First-principles data

platinum(II) sulfate in #84 | HSEsol | calculated lowest direct bandgap 4.51 eV | calculated band-gap energy (incl. SOC) 4.09 eV | density 5.84 g/cc | energy relative to competing phases -71 meV/atom
AgCuIn2Te2Se2 in C2 | HSE06 | calculated lowest direct bandgap 0.78 eV
Bi2Cr3O12 in #15 | HSE06 | calculated lowest direct bandgap 2.74 eV | calculated band-gap energy (incl. SOC) 2.45 eV
Bi6SnTe10 in #166 | HSE06 | calculated lowest direct bandgap 0.80 eV | calculated band-gap energy (incl. SOC) 0.09 eV | calculated minimum direct band gap with spin-orbit coupling 0.10 eV
tetragonal bismuth oxyiodide in #129 | rVV10 | calculated lowest direct bandgap 1.63 eV; vs experimental value: smallest direct gap 1.94 eV (298 K, optical absorption)
YUS4 in #12 | r²SCAN+rVV10 | calculated lowest direct bandgap 1.15 eV | calculated band-gap energy (incl. SOC) 0.85 eV
Ra2UO4 in #55 | HSE06 | calculated lowest direct bandgap 1.53 eV
FeZrF6 in #2 | GW (G₀W₀@r²SCAN) | calculated lowest direct bandgap 5.33 eV | calculated band-gap energy (incl. SOC) 5.30 eV | quasiparticle renormalization factor Z at the VBM 0.72 | Z(CBM) 0.73
C5H12ClN3O2 in #4 | HSE06 | calculated lowest direct bandgap 6.14 eV | calculated band-gap energy (incl. SOC) 6.08 eV
Ba2NiTcO6 in #166 | HSE06 | calculated lowest direct bandgap 1.37 eV
CsLaTiS4 in P21/m | HSE06 | calculated lowest direct bandgap 3.26 eV | calculated band-gap energy (incl. SOC) 3.21 eV
MgNbRuAl in #216 | HSE06 | calculated lowest direct bandgap 1.65 eV | calculated band-gap energy (incl. SOC) 0.81 eV
InSb2Se4Br in #12, r2SCAN+rVV10 optimized structure | HSE06 with spin-orbit coupling | calculated lowest direct bandgap 1.60 eV; vs experimental value: band gap 1.35 eV (UV-vis diffuse reflectance)
SrCaAuSb in #216 | HSE06 | calculated lowest direct bandgap 0.72 eV | calculated band-gap energy (incl. SOC) 0.49 eV | calculated minimum direct band gap with spin-orbit coupling 0.49 eV
Fe2O(BO3) in P21/c | HSE06 | calculated lowest direct bandgap 1.40 eV
EuCdB5O10 in P21/c | HSE06 | calculated lowest direct bandgap 2.81 eV
Ag2HgSiTeSe3 in #8 | GW (G₀W₀@HSE06) | calculated lowest direct bandgap 1.13 eV | quasiparticle renormalization factor Z at the VBM 0.78 | Z(CBM) 0.80 | calculated band-gap energy (incl. SOC) 1.09 eV | calculated minimum direct band gap with spin-orbit coupling 1.09 eV
NbHBr6 in #2 | HSE06 | calculated lowest direct bandgap 2.27 eV | calculated band-gap energy (incl. SOC) 2.15 eV
MgNi4CoO8 in #2 | HSE06 | calculated lowest direct bandgap 2.43 eV
NaRa2AmO6 in #225 | HSE06 | calculated lowest direct bandgap 3.71 eV | calculated band-gap energy (incl. SOC) 3.29 eV | calculated minimum direct band gap with spin-orbit coupling 3.33 eV
Tl3UGe2Te6 in #12 | HSE06 | calculated lowest direct bandgap 0.79 eV
C2H5N4O3PZn in #15 | HSE06 | calculated lowest direct bandgap 5.84 eV | calculated band-gap energy (incl. SOC) 5.76 eV
Ce2SiCl2 in #166 | HSE06 | calculated lowest direct bandgap 0.64 eV
P-copper(I) tetrathiomolybdate | HSE06 | calculated lowest direct bandgap 2.30 eV | calculated band-gap energy (incl. SOC) 1.82 eV